DFT results

At the r2SCAN level, AlW2Si3 in C2, no. 5 shows a V/N of 13.7 Å^3/atom.
At the r2SCAN level, ZrWB4 in Cmmm shows a V/N of 9.9 Å^3/atom.
At the PBEsol level, Mg3N2 in R-3c shows a V/N of 12.0 Å^3/atom.
According to HSE06, Cu3AsSeS3 in R3m, no. 160 has a V/N of 19.2 Å^3/atom.
According to SevenNet-0 (machine-learned potential), Li2CsI3 in P-4m2, no. 115 has a V/N of 39.3 Å^3/atom.
According to PBEsol, Li4Mn3Si2 in Pm has a V/N of 13.7 Å^3/atom.
At the r2SCAN level, a chemically disordered alloy of Ba3Ta2.5Nb2.5O15 in P4/mbm, no. 127 shows a V/N of 13.8 Å^3/atom.
According to HSE06+D3(BJ), Sn2SSeTe2 in P3m1, no. 156 (biaxially strained by +2% in the (0001) plane) has a V/N of 26.5 Å^3/atom.
According to PBEsol, TaVGe in I4/mmm, no. 139 has a V/N of 15.9 Å^3/atom.
According to r2SCAN, a random alloy of Al0.75Sc0.25B2 in P6/mmm has a V/N of 8.8 Å^3/atom.
At the r2SCAN level, a random alloy of Ni0.733Co0.267Al in Pm-3m shows a V/N of 11.7 Å^3/atom.
At the r2SCAN level, SnFeLaBaO6 in Pc, no. 7 (↑↓↑↓ spin stacking of (001) planes) shows a V/N of 13.2 Å^3/atom.
According to r²SCAN+rVV10, FeHfAs2 in P4/nmm, no. 129 has a V/N of 16.4 Å^3/atom.
According to r2SCAN, La3PdPt2 in R-3c has a V/N of 26.8 Å^3/atom.
At the r²SCAN+rVV10 level, Ta3NbMoS10 in R3m shows a V/N of 19.3 Å^3/atom.
According to r2SCAN, Co2Mn3Ge5 in P3m1, no. 156 has a V/N of 15.8 Å^3/atom.
At the r2SCAN level, ZnPdTi in P63/mmc, no. 194 shows a V/N of 14.7 Å^3/atom.
According to PET-OMat-S (machine-learned potential), TlInTe2 in I-4m2 has a V/N of 36.5 Å^3/atom. When TlInTe2 (I4/mcm) is measured, the volume is 32.38 Å³/atom (diffraction).
According to r²SCAN+rVV10, AgAsP2Se6 in R-3 has a V/N of 24.4 Å^3/atom.
According to r²SCAN+rVV10, SnAu2Te3 in C2/m, no. 12 has a V/N of 29.7 Å^3/atom.
According to r2SCAN, NiSr8Ba7O16 in C2/m, no. 12 has a V/N of 18.5 Å^3/atom.
According to r2SCAN, NbAgO4 in P21/m, no. 11 has a V/N of 12.6 Å^3/atom.
According to PBEsol, ZrHfCTe in P63mc, no. 186 has a V/N of 17.3 Å^3/atom.
According to HSE06, Nb3IrPt2 in P4/mmm has a V/N of 15.9 Å^3/atom.
According to r²SCAN+rVV10, CuC in R-3m, no. 166 has a V/N of 10.1 Å^3/atom.
According to r2SCAN, DySbO4 in P-1, no. 2 has a V/N of 12.5 Å^3/atom.
At the r2SCAN level, SnAl4Ca5 in P4/mmm, no. 123 shows a V/N of 26.1 Å^3/atom.
At the r2SCAN level, Ni2Co in Immm, no. 71 shows a V/N of 10.6 Å^3/atom.
At the r2SCAN level, Ni2CrSi3 in Pmc21, no. 26 shows a V/N of 11.9 Å^3/atom.
At the r2SCAN level, MnIr4 in C2/m, no. 12 shows a V/N of 14.1 Å^3/atom.
At the PBEsol level, Li2SrSiTe4 in I222, no. 23 shows a V/N of 28.9 Å^3/atom.
At the r2SCAN level, AgLi2AsO4 in I-42m, no. 121 shows a V/N of 11.6 Å^3/atom.